Simulation summary

We ran r2SCAN meta-GGA on SrGa$_4$O$_7$ in Pmn2$_1$ and found that its maximum polar LO phonon wavenumber is 792 1/cm. We ran HSE06 hybrid DFT on KCuO in I4/mmm (under biaxial strain of -1.5% in the (001) plane) and found that its a is 9.219 Å, its unit cell dimension c is 5.552 Å, its density ρ is 3.340 g/cm^3, its mean NN distance is 2.106 Å, its shortest Cu–X distance (X in the first shell) is 1.821 Å and its longest Cu–X distance (X = first-shell neighbor) is 1.821 Å. In experiments on unstrained KCuO (I4/mmm), a = 9.35, c = 5.44 Å (diffraction). In experiments on unstrained KCuO (KAgO type, I-4m2), the density is 3.27 g/cm³ (directly measured density). When the (100) surface of RhAu2Zn3 in P4/mmm (ending in half a plane of Zn over RhAu2) is calculated with r2SCAN meta-GGA, the isotropic surface stress f (tensile positive) is 2.8 N/m. We ran r²SCAN + spin-orbit coupling on mobile holes (h⁺) in YI$_3$ in R-3 and found that its peak relaxation-time-normalized power factor at 300 K with S at least 100 μV K⁻¹ in absolute value is 6.7 ×10¹⁰ W/(m K² s).